When n-type conduction in tetragonal AlZnBS4 (#82) is calculated with r2SCAN + SOC, the highest power factor normalised by the relaxation time at 300 K is 9.8 ×10¹⁰ W/(m K² s), the highest power factor normalised by the relaxation time at 600 K is 27 ×10¹⁰ W/(m K² s) and the highest power factor normalised by the relaxation time at 900 K is 49 ×10¹⁰ W/(m K² s). We ran rev-vdW-DF2 on 1T-tantalum(IV) selenide (#164) (+0.8% [11-20] uniaxial strain) and found that its lowest optical-branch frequency at the BZ center (negative for an imaginary mode) is 147.7 cm^-1. We ran r2SCAN on tetragonal HgRb2O2(110) surface (#139) (HgRb2O2-terminated, with HgRb2O2 beneath, from the bulk band edges) and found that its surface electron affinity is 1.57 eV. We ran RS-DDH on orthorhombic Al3Ga2P3As2 (#44) and found that its calculated energy band gap is 2.12 eV. When tetragonal Pt3CoFe4 (#139) is calculated with r2SCAN, the real relative permittivity (n² − k²) at 633 nm is 0.21 and the ε2 at 633 nm is 26. We ran PBEsol on rhombohedral Y3C2 (#166) and found that its mean density of states in a window of roughly ±0.2 eV centred on EF is 0.377 states/eV per atom. We ran BEEF-vdW on the (100) face of orthorhombic CoGe (cobalt monogermanide) (#62) (8.0-Å-thick slab) and found that its workfunction is 4.86 eV. We ran r2SCAN on hexagonal Zr4GaN3 (#194) and found that its ε2 at 0.5 eV excluding the intraband (Drude) term is 60, its ε2 at 0.75 eV excluding the intraband (Drude) term is 58, its ε2 at 1 eV excluding the intraband (Drude) term is 60, its ε2 at 1.25 eV excluding the intraband (Drude) term is 38, its ε2 at 1.5 eV excluding the intraband (Drude) term is 33 and its ε2 at 2 eV excluding the intraband (Drude) term is 26. When rhombohedral VMg3Br8 (#166) is calculated with r2SCAN+U+rVV10, the cell volume per atom is 26.4 Å^3/atom. We ran HSE06 + SOC on p-type conduction in rhombohedral MoWO6 (#160) and found that its Seebeck coefficient α for a doping density of 1e+18/cm³ at 300 K is 754 μV K⁻¹, its Seebeck coefficient α for a doping density of 1e+19/cm³ at 300 K is 555 μV K⁻¹, its Seebeck coefficient α for a doping density of 1e+20/cm³ at 300 K is 358 μV K⁻¹ and its Seebeck coefficient α for a doping density of 1e+21/cm³ at 300 K is 163 μV K⁻¹. When Ag2PTeSe4 (P1) is calculated with r2SCAN+rVV10, the ε2 at 3 eV excluding the intraband (Drude) term is 8.8 and the ε2 at 5 eV excluding the intraband (Drude) term is 7.2. We ran r2SCAN+rVV10 on PdSe6Br2 (P-1) (at 300 K) and found that its lattice thermal conductivity (κl) along [100] is 0.71 W m-1 K-1, its b-axis lattice thermal conductivity is 1.2 W m-1 K-1 and its c-axis phonon thermal conductivity kph is 1.4 W m-1 K-1. When tetragonal EuH2SiO4 (#122) is calculated with r2SCAN shifted to the HSE06 gap, the E_onset (direct absorption, α = 1/μm) is 3.68 eV, the calculated absorption onset energy minus bandgap is 0.66 eV, the E_onset (direct absorption, α = 10/μm) is 4.14 eV, the absorption coefficient at 589 nm from direct transitions is 0.00 per μm and the ideal solar cell efficiency for a 0.5 μm thick absorber with direct absorption only is 0.9 %. We ran r2SCAN on BaSrMgTaO6 (F-43m) and found that its absolute value of eQV_zz/h at the oxygen nucleus is 1.54 MHz and its highest pure quadrupole resonance frequency of oxygen is 0.422 MHz. We ran r2SCAN on orthorhombic Cs4Mo5O22P2 (#20) and found that its electron band mass is 13.00 m_0. We ran r2SCAN+rVV10 on hexagonal GdNHBr (#186) and found that its me* (DOS) is 23 m_0, its effective DOS Nc (T = 300 K) is 2.7e+21 per cm³, its energy of the next same-spin conduction band above the lowest conduction band is 0.00 eV, its effective mass of holes is 2.0 m_0, its mdh* is 2.1 m_0 and its hole effective density of states (Nv) at 300 K is 7.5e+19 per cm³. When Se_As in trigonal Mg2CaAs2 (#164) (at the chemical potential limit most favorable to the defect) is calculated with r2SCAN with HSE06 band edges, the E_form (EF at midgap) is 0.17 eV. We ran r2SCAN on triclinic AuAgHF6 (#1) and found that its magnitude of ms(Ag) with SOC is 0.54 μB. When orthorhombic Pt4Er5 (#62) is calculated with r2SCAN, the mean Bader basin volume V_Bader of Er is 15.9 Å3 and the mean Bader basin volume V_Bader of Pt is 29.9 Å3. When SrGe2O5 (Cmce) (at 300 K) is calculated with r2SCAN, the median MFP of heat-carrying phonons is 5.6 nm, the median phonon group velocity (heat-carrying modes) is 2.7 km/s and the median τ of heat-carrying phonons is 2.4 ps. We ran r2SCAN+rVV10 on gamma-indium(II) selenide (#160) (temp. 300 K) and found that its median group velocity vg of the heat carriers in the direction of maximum thermal conductivity is 1.3 km/s and its median relaxation time of heat-carrying phonons along the highest-κ direction is 42 ps. We ran r2SCAN on rhombohedral GaBPAs (#160) and found that its lowest optical-branch frequency at the BZ center (negative for an imaginary mode) is 107.6 cm^-1. We ran r2SCAN+rVV10 with HSE06 band edges on C on Sb's site in InAl3Sb4 (P-43m) (in the growth that favours it most) and found that its formation energy at the VBM for charge state 0 is 2.46 eV and its formation energy at the VBM for charge state -1 is 2.51 eV. When LiCeTe2 (R-3m) is calculated with r2SCAN+rVV10, the electron band mass is 1.30 m_0. When monoclinic MnSc2Mg2S6(110) surface (#12) (15.7-Å-thick slab) is calculated with PBEsol, the surface electron affinity is 4.29 eV. When rhombohedral Au3Sc4Ge (#166) is calculated with r2SCAN, the EFG asymmetry parameter η at the Ge site is 0.00. When hexagonal InCu3Ni2 (#191) is calculated with r2SCAN, the nickel electric field gradient (Vzz) is -0.16 ×10²¹ V/m², the EFG asymmetry parameter η at the Ni site is 0.00, the absolute value of eQV_zz/h at the nickel nucleus is 0.632 MHz, the highest pure quadrupole resonance frequency of nickel is 0.316 MHz, the copper electric field gradient (Vzz) is 5.08 ×10²¹ V/m² and the EFG asymmetry parameter η at the Cu site is 0.86. We ran r2SCAN+rVV10 on monoclinic HfCeSr2As4 (#10) and found that its electron mass parallel to the b-axis is 0.36 m_0, its electron m* at 5° relative to [101] is 0.49 m_0 and its electron m* at 7° relative to [10−1] is 1.9 m_0. When monoclinic BaSe2O5 (barium pyroselenite) (#14) is calculated with r2SCAN, the one-dimensional rms displacement of Ba atoms at 0 K is 0.040 Å, the one-dimensional rms displacement of Se atoms at 0 K is 0.042 Å and the one-dimensional rms displacement of O atoms at 0 K is 0.068 Å. When monoclinic IrNiLa2O6 (#14) is calculated with r2SCAN+U, the mass density is 8.34 g/cm³ and the energy above the lowest-energy combination of other phases is -4 meV per atom. When tetragonal ZnNiPtTi (#119) (-1.5% [100] uniaxial strain) is calculated with r2SCAN, the cell volume per atom is 13.5 Å^3/atom. When YTi2Ga4 (I4/mmm) is calculated with r2SCAN, the cell volume per atom is 17.7 Å^3/atom. When it is measured, the volume is 17.65 Å³/atom (diffraction).